Simulation summary

CaPtP (Pmc2₁, no. 26) was studied in r2SCAN + SOC (remark: The undoped crystal's own electrons and holes change the coefficient by 10 μV/K or more up to 10²⁰ per cm³ at 300 K, up to 10²⁰ at 600 K and up to 10²¹ at 900 K, and the second set's often at heavier doping and lower temperature too. Those values, of which some even have their sign reversed, hang on the overlap, and on giving electrons and holes the same relaxation time. r2SCAN can close a real gap. HSE06 gives these bands no gap), where its σ/τ at zero doping and T = 300 K equals 10 ×10¹⁸ per Ω m s, its σ/τ at zero doping and T = 600 K equals 12 ×10¹⁸ per Ω m s and its σ/τ at zero doping and T = 900 K equals 15 ×10¹⁸ per Ω m s.

Within HSE06, interstitial H in SrCuScSe2S (Cmcm) is found to have a charge-state transition level (+1/-1) referenced to the VBM of 1.19 eV and a charge-state transition level (+1/-1) under the CBM of 0.43 eV.

ScCu₅Ga₂ (P4/mmm, no. 123) was studied in r2SCAN (remark: metallic, and in good metals electrons carry most of the heat), where its Pugh's ratio B/G equals 2.62, its longitudinal sound velocity equals 4.95 km s⁻¹, its transverse sound velocity equals 2.49 km s⁻¹, its average sound velocity equals 2.79 km s⁻¹, its Debye temperature equals 349 K and its glass limit of κ_lat equals 0.98 W/mK.

Within r2SCAN+rVV10, VC (P6₃/mmc, no. 194) is found to have a cell volume per atom of 8.9 Å³/atom. In the lab, VC (Fm-3m) shows a volume of 9.14 Å³/atom (diffraction).

A substitutional aluminum impurity at the tin site in SnGeO₄ (I4₁md, no. 109) (at the allowed chemical potentials that minimize its formation energy) was studied in r2SCAN with HSE06 band edges (remark: further charges may be stable), where its formation energy E_f of the defect with charge -1 for a Fermi level at the top of the valence band equals 2.42 eV.

Antisite silicon on the magnesium sublattice in high-pressure clinoenstatite (MgSiO₃) (C2/c, no. 15) (Wyck. 4e, frac. coords [0, 0.1, 0.25]) was studied in r2SCAN with HSE06 band edges (remark: further charges may be stable), where its photoluminescence linewidth at room temperature for recombination of a valence-band hole with the defect in charge state 0 equals 0.89 eV.

Within vdW-DF, KTlO (C2/m, no. 12) (uniaxially strained by +1.6% along [100]) is found to have a directionally averaged hole effective mass (harmonic mean) of 2.006 m_e, an E_strained − E_unstrained of 0.506 meV per atom and a σ_uniaxial (tensile > 0) of 0.386 GPa.

Ag₃Cu₅ (Cmmm, no. 65) was studied in GAM, where its cell volume per atom equals 15.2 Å³/atom.

InAlSb₂ (P3m1, no. 156) (ε_biax = -2.25% in the (0001) plane, all other strains zero) was studied in r2SCAN, where its E_strained − E_unstrained equals 13.00 meV per atom and its average in-plane stress (tensile positive) equals -3.016 GPa.

Within r2SCAN, Mg₂Ga₉Sn (P4/mmm, no. 123) is found to have a shortest Mg–Ga bond length of 2.91 Å, a shortest Ga–Ga bond length of 2.93 Å and a shortest Ga–Sn bond length of 2.96 Å.

hexagonal K₂MnF₆ was studied in r2SCAN+U, where its magnetic moment per atom equals 0.33 μB per atom.

BaRh₆B₄ (P6/mmm, no. 191) was studied in r2SCAN, where its optical absorption per unit volume of a small spherical particle in water between 400 and 700 nm equals 20 μm²/μm³ and its optical absorption per unit volume of a small spherical particle in water between 700 and 1350 nm equals 6.0 μm²/μm³.

a SrHgSn(0001) slab (P6₃mc, no. 186) (terminated by Hg over Sn and, on the other side, terminated by Sr over Sn) was studied in r2SCAN, where its mean E_surf equals 0.71 J m⁻² and its half the trace of the mean surface stress tensor (tensile positive) equals -0.3 N/m.

Within r2SCAN+U, NiThF₆ (Fm-3m, no. 225) is found to have a Ni 3d orbital occupancy per atom of 8.1, a barycentre of the filled part of the Ni 3d band referenced to the valence band edge Ev of -1.23 eV, a Th 6d orbital occupancy per atom of 1.1, a barycentre of the filled part of the Th 6d band referenced to the valence band edge Ev of -3.25 eV, a Th 5f orbital occupancy per atom of 0.6 and a barycentre of the filled part of the Th 5f band referenced to the valence band edge Ev of -2.60 eV.

Within r2SCAN+rVV10, RbHoS₂ (R-3m, no. 166) is found to have a cv at 298 K of 0.299 J g⁻¹ K⁻¹.

Within r2SCAN+rVV10, Sr3Ge2As4 (C2/c) is found to have a Ge 4s orbital occupancy per atom of 1.3, a barycentre of the filled part of the Ge 4s band referenced to the valence band edge Ev of -8.99 eV, a Ge 4p orbital occupancy per atom of 2.5, an As 4s orbital occupancy per atom of 1.7, a barycentre of the filled part of the As 4s band referenced to the valence band edge Ev of -9.90 eV and an As 4p orbital occupancy per atom of 4.3.